{"formula": "YLF (YLF)", "xc": "r2SCAN", "density [g/cm³]": 4.00, "energy above competing phases [meV/atom]": -10, "cohesive energy [eV/atom]": 5.58, "experiment": "density 3.99 g/cm³ (tetragonal, single crystal, undoped)"}
{"formula": "trigonal CoCsNi₂O₆", "sg": "P3̄1m", "xc": "r²SCAN+U", "volume [Å³ per atom]": 14}
{"formula": "tetragonal PPd₈ (1 1 3) surface", "sg": "P4/nmm", "xc": "r2SCAN", "surface energy [J/m²]": 1.5}
{"formula": "tetragonal N₂Sr₂Zn", "sg": "I4/mmm", "xc": "TPSS", "mean electron effective mass [electron masses]": 0.31}
{"formula": "Li3Ni4Al3O10", "sg": "Pm", "xc": "r²SCAN+U", "formation energy [eV per atom]": -2.3}
{"formula": "As2TeSe2", "sg": "R3m", "xc": "r²SCAN+rVV10", "density [g/cm³]": 5.84, "cohesive energy [eV/atom]": 2.88}
{"formula": "monoclinic CClO₂Rb", "sg": "C2/m", "xc": "HSE06", "calculated band gap [eV]": 5.5}
{"formula": "trigonal Al₂Ge₂Sr", "sg": "P3̄m1", "case": "lattice parameters set to CaAl₂Ge₂ values", "xc": "PBEsol", "resistivity at 300 K [μΩ cm]": 44}
{"formula": "TiCoSi", "sg": "Pnma", "case": "(100) surface, 12.1 Å film", "xc": "PET-OMat-S (machine-learned potential)", "surface energy [J/m²]": 2.5}
{"formula": "MgZnO2", "sg": "P-6m2", "xc": "PBEsol", "remark": "without LO-TO splitting", "highest zone-center phonon frequency [cm⁻¹]": 506}
{"formula": "double perovskite BiCs₂I₆Na", "xc": "HSE06", "calculated band gap [eV]": 3.0}
{"formula": "Ga3InN", "sg": "Pm-3m", "xc": "PBEsol", "density of states within about 0.2 eV of the Fermi level [states/eV per atom]": 0.461, "Drude plasma energy (mean over directions) [eV]": 5.965, "resistivity times mean free path, ρλ (mean over directions) [10⁻¹⁶ Ω m²]": 9.996}
{"formula": "ε-hafnium dihydride", "sg": "I4/mmm", "xc": "WC", "calculated band gap [eV]": 0.0}
{"formula": "monoclinic BaO₂₃Se₁₁", "sg": "Pc", "xc": "r²SCAN+rVV10", "formation energy [eV per atom]": -0.9}
{"formula": "RbSbBr6", "sg": "R-3", "xc": "r²SCAN+rVV10", "formation energy [eV per atom]": -0.9}
{"formula": "LiMn2Ge", "sg": "P4/nmm", "xc": "r2SCAN", "net magnetic moment [μB per atom]": 0.0}
{"formula": "rock-salt calcium telluride", "xc": "PBEsol+D3(BJ)+SOC", "volume [Å³ per atom]": 30, "experiment": "volume 31.93 Å³/atom (diffraction)"}
{"formula": "DyPd2Bi", "sg": "Fm-3m", "xc": "r2SCAN", "volume [Å³ per atom]": 20}
{"formula": "trigonal GeSi₃", "sg": "P3m1", "xc": "PET-OMAD-S (machine-learned potential)", "elastic constant C44 [GPa]": 40.77, "Poisson's ratio (Hill average)": 0.256, "Vickers hardness (empirical estimate) [GPa]": 7.296, "longitudinal speed of sound in a polycrystal [km/s]": 6.825, "transverse speed of sound in a polycrystal [km/s]": 3.909, "elastic Debye temperature [K]": 471.7}
{"formula": "tetragonal Ca₂STe", "sg": "P4/mmm", "xc": "PBEsol", "bulk modulus [GPa]": 48}
{"formula": "cubic LiMgPtSn", "sg": "F4̄3m", "xc": "r2SCAN", "density of states within about 0.2 eV of the Fermi level [states/eV per atom]": 0.260, "mean Fermi velocity [10⁵ m/s]": 10.19}
{"formula": "orthorhombic GeNbPt", "sg": "Pnma", "xc": "PBEsol", "density [g/cm³]": 12.68, "states at Fermi level [per eV per atom]": 0.61}
{"formula": "rock-salt cesium bromide", "xc": "PBEsol", "volume [Å³ per atom]": 47}
{"formula": "monoclinic MgNd₂O₁₂Ti₄", "sg": "Pm", "xc": "HSE06", "remark": "4f levels left out", "calculated least direct gap [eV]": 4.53}
{"formula": "cubic Be₇N₈P₂", "sg": "F4̄3m", "xc": "PBE", "bulk modulus [GPa]": 240}
{"formula": "tetragonal BaMn₂P₂", "sg": "I4/mmm", "case": "transition: Néel", "xc": "r²SCAN fit to orders, mean field", "mean-field Néel temperature by the fit to orders [K]": 1557}
{"formula": "hexagonal CuGeLa₃Se₇", "sg": "P6₃", "xc": "r2SCAN", "volume [Å³ per atom]": 26, "experiment": "volume 25.46 Å³/atom (diffraction)"}
{"formula": "tetragonal LiNi₄P₄Sr", "sg": "P4/mmm", "xc": "r2SCAN", "density [g/cm³]": 5.09, "energy above competing phases [meV/atom]": 12, "cohesive energy [eV/atom]": 4.30, "states at Fermi level [per eV per atom]": 0.58}
{"formula": "hexagonal S₂ScTl", "sg": "P6₃/mmc", "xc": "r2SCAN", "formation energy [eV per atom]": -1.6}
{"formula": "rhombohedral FeO₂Sc", "sg": "R3̄m", "xc": "r²SCAN+U", "largest atomic moment [μB]": 2.89, "magnetisation [T]": 0.67, "size of the spin polarisation at Fermi level [%]": 82, "lead of parallel spins over the best other order [meV per magnetic atom]": 7}
{"formula": "tetragonal AgBSe₂", "sg": "I4̄2d", "xc": "DD-RSH-CAM with spin-orbit coupling", "calculated band gap [eV]": 2.8}
{"formula": "monoclinic AlGa₃N₄", "sg": "Pm", "case": "ε_biax = -3% in the (001) plane", "xc": "PET-OMAD-S (machine-learned potential)", "energy relative to the unstrained cell [meV/atom]": 24.05, "mean in-plane stress, positive in tension [GPa]": -11.81}